First-principles data

At the HSE06 level, CsCaErCl6 (space group No. 149) (remark: 4f levels left out) shows a calculated least direct gap of 7.16 eV.

At the an estimate of Ce³⁺'s light (r²SCAN+U ΔSCF and a learned potential's force constants) level, SrY2O4 (space group No. 62) shows an estimated Stokes shift of Ce³⁺ of 0.33 eV and an estimated width of each of Ce³⁺'s two emission bands at 300 K of 243 meV.

According to HISS, the (010) Pt5NiGe3 surface (space group No. 38) (17.3 Å thick film) has a calculated band gap of 0.00 eV.

At the r2SCAN level, Ca3Cu3(PO4)4 (space group No. 14) shows a net magnetic moment of 0.04 μB/atom.

According to HSE06, Pd5PbSi (space group No. 123) has a calculated band gap of 0.00 eV.

According to r²SCAN+rVV10, MgZnSn2As4 (space group I-4) (at 600 K) has a cubic forces at classical thermal displacements percent of harmonic of 26, a four phonon percent of heat carrying phonons scattering of 20 and a tunnelling percent of conductivity of 2.

At the PBEsol+DMFT at 600 K, paramagnetic level, LiNb2O5 (space group No. 63) shows a mass enhancement by DMFT of 1.29, an electronic heat capacity coefficient γ by DMFT, per formula unit of 3.9 mJ/(mol K²), a largest instantaneous local moment along one axis by DMFT of 1.41 μB, a paramagnet's largest lasting local moment along one axis by DMFT of 0.15 μB and a paramagnet's gap by DMFT of 0.0 eV.

At the r2SCAN level, Pd6AlBi (space group No. 123) shows an electrons per atom (filled shells, Pd 4d) of 9.3, a band centre from the Fermi level (filled shells, Pd 4d) of -2.76 eV, an electrons per atom (filled shells, Al 3p) of 1.9, a band centre from the Fermi level (filled shells, Al 3p) of -3.96 eV, an electrons per atom (filled shells, Bi 6s) of 1.7 and a band centre from the Fermi level (filled shells, Bi 6s) of -11.22 eV.

At the Boltzmann equation in PET-MAD, on a structure that the potential relaxed and DFT didn't level, Ba3La2Ge3O12 (space group No. 230) (temperature: 300) shows a share of the lattice thermal conductivity that is tunnelling between modes at 300 K by the Boltzmann equation in a learned potential of 27.20 %, a share of the heat-carrying phonons' scattering that is by four-phonon collisions at 300 K by the Boltzmann equation in a learned potential of 4.2 %, a free path beyond which half of the heat is carried at 300 K by the Boltzmann equation in a learned potential of 27.6 nm, a lattice thermal conductivity along a at 300 K by the Boltzmann equation in a learned potential of 2.16 W/(m K), a lattice thermal conductivity along b at 300 K by the Boltzmann equation in a learned potential of 2.16 W/(m K) and a lattice thermal conductivity along c at 300 K by the Boltzmann equation in a learned potential of 2.16 W/(m K).

According to r2SCAN, rhombohedral LaOF (space group R-3m) has a density of 6.04 g/cm³, an energy above competing phases of -58 meV/atom and a cohesive energy of 6.71 eV/atom. Experimentally, LaOF (phase not stated) has a density of 6.02 g/cm³.

According to HSE06, the point defect V_As in orpiment (As2S3) (4e (0.38, 0.18, 0.01)) has a transition level above valence band (+1/0) of 1.15 eV, a transition level below conduction band (+1/0) of 1.57 eV, a transition level above valence band (0/-1) of 1.43 eV, a transition level below conduction band (0/-1) of 1.29 eV, a transition level above valence band (-1/-3) of 2.34 eV and a transition level below conduction band (-1/-3) of 0.38 eV.

At the r²SCAN with HSE06 band edges level, the point defect Li_Si in 3C-SiC (remark: further charges may be stable) shows a transition level above valence band (0/-1) of 1.42 eV, a transition level below conduction band (0/-1) of 0.81 eV, a transition level above valence band (-1/-2) of 1.89 eV and a transition level below conduction band (-1/-2) of 0.34 eV.